r2SCAN predicts that Ca2 Ga2 O5 (space group Ima2) has a G of 68.8 GPa, a Young modulus of 178 GPa, a Poisson's ratio (μ) of 0.30, a theoretical density of 4.58 g/cm^3, a B of 145 GPa and an A^U of 0.23.

r2SCAN+rVV10 predicts that Ag1 In1 Te2 (space group Pna2_1) has a G of 13.3 GPa, a Young modulus of 36.2 GPa, a Poisson's ratio (μ) of 0.36, a theoretical density of 5.93 g/cm^3, a B of 43.9 GPa and an A^U of 0.30. As measured, Ag1 In1 Te2 (chalcopyrite, I-42d) has a density of 6.12 g/cm³ (X-ray) and a bulk modulus of 29.6 GPa.

r2SCAN+U predicts that Cr1 O4 Ta1 (space group I4_1md) has a G of 115 GPa, a Young modulus of 296 GPa, a Poisson's ratio (μ) of 0.29, a theoretical density of 7.54 g/cm^3, a B of 232 GPa and an A^U of 1.5. In experiments on Cr1 O4 Ta1 (alloy, P42/mnm), the shear modulus is 107 GPa, the Young's modulus is 268 GPa and the bulk modulus is 181 GPa.

r2SCAN+rVV10 gives C8H10Ag2N6O4S (space group C2/c) a G of 10.2 GPa, a Young modulus of 27.3 GPa, a Poisson's ratio (μ) of 0.34, a theoretical density of 2.81 g/cm^3, a B of 27.6 GPa and an A^U of 1.6.

r2SCAN gives Cu1 Hf1 In1 Ni1 (space group P-3m1) a G of 63.3 GPa, a Young modulus of 165 GPa, a Poisson's ratio (μ) of 0.31, a theoretical density of 10.7 g/cm^3, a B of 142 GPa and an A^U of 0.29.

r2SCAN gives Ruddlesden–Popper Sr4Ru3O10 (space group Cmce) a G of 67 GPa.

r2SCAN+rVV10 gives Li2 Se3 Sn1 (space group Cc) a G of 12.4 GPa, a Young modulus of 32.7 GPa, a Poisson's ratio (μ) of 0.32, a theoretical density of 4.05 g/cm^3, a B of 29.7 GPa and an A^U of 0.19. When Li2 Se3 Sn1 (monoclinic) is measured, the density is 4.078 g/cm³ (single crystal, calculated from X-ray cell).

r2SCAN+rVV10 predicts that stillwellite (CeSiBO5) (space group P3_1) has a G of 73 GPa and a Young modulus of 190 GPa.

r2SCAN gives Ni2 O6 Sb1 Sc1 (space group R3) a G of 90 GPa and a Young modulus of 234 GPa.

r2SCAN predicts that Ga1 La1 Zn1 (space group P6_3mc) has a G of 43.5 GPa, a Young modulus of 107 GPa, a Poisson's ratio (μ) of 0.23, a theoretical density of 6.55 g/cm^3, a B of 63.9 GPa and an A^U of 0.55.

r2SCAN predicts that Y3Mg8 (space group R-3m) has a G of 27.8 GPa, a Young modulus of 68.4 GPa, a Poisson's ratio (μ) of 0.23, a theoretical density of 2.79 g/cm^3, a B of 42.1 GPa and an A^U of 1.3.

r2SCAN predicts that Ir2 K6 O9 (space group Pmmn) has a G of 18 GPa and a Young modulus of 45 GPa.

r2SCAN+rVV10 predicts that Ba20 Cs1 O20 (space group Cmmm) has a G of 21 GPa and a Young modulus of 54 GPa.

r2SCAN predicts that Al2 Be1 N4 Si1 (space group I-4) has a G of 152 GPa and a Young modulus of 372 GPa.

r2SCAN predicts that Ag1 Au2 Zr2 (space group P4/mbm) has a G of 49.9 GPa, a Young modulus of 133 GPa, a Poisson's ratio (μ) of 0.34, a theoretical density of 11.3 g/cm^3, a B of 137 GPa and an A^U of 0.31.

r2SCAN predicts that Cu2 Ge1 S2 Te2 Zn1 (space group Fmm2) has a G of 29.5 GPa, a Young modulus of 76.8 GPa, a Poisson's ratio (μ) of 0.30, a theoretical density of 5.36 g/cm^3, a B of 64.5 GPa and an A^U of 0.76.

r2SCAN+rVV10 gives As1 Cl1 O1 (space group P2_12_12_1) a G of 11 GPa and a Young modulus of 25 GPa.

r2SCAN+rVV10 gives B18 Cl32 Co3 N18 Ni4 V9 (space group P3m1) a G of 28 GPa and a Young modulus of 72 GPa.

r2SCAN+U gives Cd1 O14 P4 V2 (space group P-1) a G of 44.8 GPa, a Young modulus of 114 GPa, a Poisson's ratio (μ) of 0.28, a theoretical density of 3.73 g/cm^3, a B of 74.2 GPa and an A^U of 2.1.

r2SCAN predicts that Mg6 Pt2 Rh1 (space group P-3m1) has a G of 29.0 GPa, a Young modulus of 78.2 GPa, a Poisson's ratio (μ) of 0.35, a theoretical density of 7.03 g/cm^3, a B of 86.1 GPa and an A^U of 6.0.

r2SCAN+rVV10 predicts that C9H8MnO6 (space group P2_1) has a G of 10.7 GPa, a Young modulus of 27.3 GPa, a Poisson's ratio (μ) of 0.27, a theoretical density of 1.96 g/cm^3, a B of 18.7 GPa and an A^U of 1.2.

r2SCAN+rVV10 gives TlPuTe2 (space group R-3m) a G of 16.3 GPa, a Young modulus of 42.0 GPa, a Poisson's ratio (μ) of 0.29, a theoretical density of 8.21 g/cm^3, a B of 33.4 GPa and an A^U of 2.7.

r2SCAN predicts that Cr1 Ir1 O4 (space group Cmmm) has a G of 114 GPa and a Young modulus of 299 GPa.

r2SCAN+rVV10 gives Ag2 Ba1 S2 Se2 Si1 (space group C2) a G of 18.2 GPa, a Young modulus of 48.2 GPa, a Poisson's ratio (μ) of 0.32, a theoretical density of 5.17 g/cm^3, a B of 41.6 GPa and an A^U of 0.72.

r2SCAN gives Cu1 F4 Pd1 (space group P2_1/c) a G of 15.4 GPa, a Young modulus of 41.3 GPa, a Poisson's ratio (μ) of 0.34, a theoretical density of 5.21 g/cm^3, a B of 40.2 GPa and an A^U of 6.2.

r2SCAN predicts that LaScPt2Zn2 (space group P-3m1) has a G of 19.5 GPa, a Young modulus of 55.0 GPa, a Poisson's ratio (μ) of 0.41, a theoretical density of 9.91 g/cm^3, a B of 96.7 GPa and an A^U of 0.78.

r2SCAN predicts that O12 Ru1 Y6 (space group R-3) has a G of 63.7 GPa, a Young modulus of 168 GPa, a Poisson's ratio (μ) of 0.32, a theoretical density of 5.38 g/cm^3, a B of 153 GPa and an A^U of 0.39.

r2SCAN gives Ca1 Zn6 Zr2 (space group P6/mmm) a G of 57.5 GPa, a Young modulus of 142 GPa, a Poisson's ratio (μ) of 0.23, a theoretical density of 6.34 g/cm^3, a B of 87.3 GPa and an A^U of 0.29.

r2SCAN predicts that Sr2GeS8O28 (space group P21/c) has a G of 15.5 GPa, a Young modulus of 38.2 GPa, a Poisson's ratio (μ) of 0.23, a theoretical density of 2.82 g/cm^3, a B of 23.4 GPa and an A^U of 0.16.

r2SCAN+rVV10 gives Cs1 Sb2 Se4 (space group P-1) a G of 12.1 GPa, a Young modulus of 30.7 GPa, a Poisson's ratio (μ) of 0.26, a theoretical density of 5.29 g/cm^3, a B of 19.9 GPa and an A^U of 2.1.

r2SCAN predicts that Au3 Pd1 Sc4 (space group Pmmm) has a G of 39.4 GPa, a Young modulus of 106 GPa, a Poisson's ratio (μ) of 0.35, a theoretical density of 9.58 g/cm^3, a B of 118 GPa and an A^U of 0.39.

r2SCAN predicts that C15 YRh2 has a G of 66 GPa and a Young modulus of 175 GPa.